tetragonal O (space group P41212), under an applied pressure of 4 GPa by rVV10 (remark: doubtful) => lattice constant a 3.561 Å, lattice constant c 8.242 Å, mean distance to the nearest neighbour 1.226 Å, shortest distance from O to its first shell of neighbours 1.226 Å, longest distance from O to its first shell of neighbours 1.226 Å, change in volume -25.91 %
NbIr (space group P4/mmm) by r2SCAN+D3 => lattice constant a 2.848 Å, lattice constant c 3.855 Å [measured: a = 2.848, c = 3.863 Å (diffraction)]
LaOsAl4 (space group Pmma), -1.2% biaxial strain in the (010) plane by r²SCAN => lattice constant a 7.720 Å, lattice constant b 4.228 Å, lattice constant c 7.014 Å, density 6.341 g/cm³, mean distance to the nearest neighbour 2.615 Å, shortest distance from Os to its first shell of neighbours 2.376 Å
HfAuIn (space group F-43m) by r²SCAN => lattice constant a 6.422 Å, density 12.29 g/cm³, mean distance to the nearest neighbour 2.781 Å, shortest distance from Au to another atom 2.781 Å
AlB2-type VB2 (space group P6/mmm), -1.5% uniaxial strain along [0001] by r²SCAN => lattice constant a 2.992 Å, lattice constant c 2.969 Å, density 5.235 g/cm³, mean distance to the nearest neighbour 1.911 Å, shortest distance from B to its first shell of neighbours 1.727 Å, longest distance from B to its first shell of neighbours 1.727 Å [measured: unstrained VB2 (AlB2 type, P6/mmm): a = 2.998, c = 3.057 Å, density = 5.1 g/cm³ (X-ray density)]
tetragonal K3NaSe8Sn3 (space group P4/nbm) by revPBE+D3 => lattice constant a 8.009 Å, lattice constant c 13.646 Å
tetragonal CSn (space group P42/mnm) by r²SCAN => lattice constant a 6.148 Å, lattice constant c 3.566 Å, density 6.442 g/cm³, mean distance to the nearest neighbour 2.158 Å, shortest distance from C to its first shell of neighbours 2.158 Å, longest distance from C to its first shell of neighbours 2.215 Å
monoclinic AsLiSSe (space group Pm) by PBEsol => lattice constant a 3.811 Å, lattice constant b 3.728 Å, lattice constant c 5.548 Å, density 4.069 g/cm³, mean distance to the nearest neighbour 2.394 Å, β of the conventional cell 93.09 °
rhombohedral GeN2Zn (space group R-3m) by r²SCAN => lattice constant a 2.957 Å, lattice constant c 15.09 Å, density 7.236 g/cm³, mean distance to the nearest neighbour 2.078 Å, shortest distance from Ge to its first shell of neighbours 2.031 Å, longest distance from Ge to its first shell of neighbours 2.031 Å
hexagonal AlN2RuTi4 (space group P-6m2) by r²SCAN => lattice constant a 2.956 Å, lattice constant c 13.32 Å
orthorhombic ordered Hg0.2Zn0.8S0.6Se0.4 (space group Imm2) by HSE06 => lattice constant a 3.960 Å, lattice constant b 3.977 Å, lattice constant c 28.33 Å, density 5.330 g/cm³, mean distance to the nearest neighbour 2.405 Å
tetragonal CuInSb (space group I4mm) by r2SCAN+D3(BJ) => lattice constant a 3.144 Å, lattice constant c 12.69 Å, density 7.944 g/cm³, mean distance to the nearest neighbour 2.824 Å
tetragonal BaMn2Sb2 (space group I4/mmm) by rev-vdW-DF2 => lattice constant a 4.336 Å, lattice constant c 13.994 Å [measured: a = 4.397, c = 14.33 Å (tetragonal ThCr2Si2-type, single crystal, 300 K, single-crystal XRD)]
ScZn2 (space group P6/mmm) by r²SCAN => lattice constant a 4.306 Å, lattice constant c 3.196 Å, density 5.686 g/cm³, mean distance to the nearest neighbour 2.642 Å, shortest distance from Zn to another atom 2.486 Å
tetragonal CoFeSiTi (space group I-4m2) by r²SCAN => lattice constant a 4.018 Å, lattice constant c 5.676 Å, density 6.913 g/cm³, mean distance to the nearest neighbour 2.459 Å, mean distance from Ti to its 8 nearest neighbours 2.460 Å
Ba4Cu3Ge20 clathrate by rVV10 => lattice constant a 10.901 Å [measured: a = 10.676 Å (diffraction)]
monoclinic ordered Ga2Se1.5Te1.5 (space group Cm) by HSE06 => lattice constant a 13.35 Å, lattice constant b 4.085 Å, lattice constant c 11.86 Å, density 5.096 g/cm³, mean distance to the nearest neighbour 2.451 Å, β of the conventional cell 115.2 °
trigonal Cl2H12O6Sr (space group P321), substitutional Te impurity at the Cl site, 1 out of 4 by HSE06 => lattice constant a 8.226 Å, mean distance from the doped site to its 6 nearest neighbours 2.529 Å, change in volume per atom 6.087 %
rhombohedral FeO3Tl (space group R-3) by r²SCAN => lattice constant a 4.950 Å, density 6.827 g/cm³, mean distance to the nearest neighbour 1.956 Å, shortest distance from Fe to its first shell of neighbours 1.844 Å, longest distance from Fe to its first shell of neighbours 1.847 Å
cubic Laves phase Fe2Lu by LDA => lattice constant a 6.897 Å [measured: a = 7.217 Å]
rhombohedral LiNO3 (space group R-3c) by PBE+D3 => lattice constant a 4.705 Å, lattice constant c 15.103 Å [measured: a = 4.692, c = 15.215 Å (single crystal, single-crystal X-ray diffraction)]
orthorhombic Rh3TiZr2 (space group Immm), ε_[001] = +3%, uniaxial by r²SCAN => lattice constant a 3.172 Å, lattice constant b 4.282 Å, lattice constant c 15.19 Å, density 8.673 g/cm³, mean distance to the nearest neighbour 2.665 Å, shortest distance from Ti to its first shell of neighbours 2.629 Å
orthorhombic FPdSe2 (space group C2221), ε_[100] = +2%, uniaxial by r²SCAN => lattice constant a 6.688 Å, lattice constant b 7.814 Å, lattice constant c 5.878 Å, density 6.127 g/cm³, mean distance to the nearest neighbour 2.226 Å, shortest distance from Se to its first shell of neighbours 2.263 Å
orthorhombic Ba2S3Sr (space group Immm) by PBEsol => lattice constant a 4.389 Å, lattice constant b 6.239 Å, lattice constant c 13.21 Å, density 4.209 g/cm³, mean distance to the nearest neighbour 3.070 Å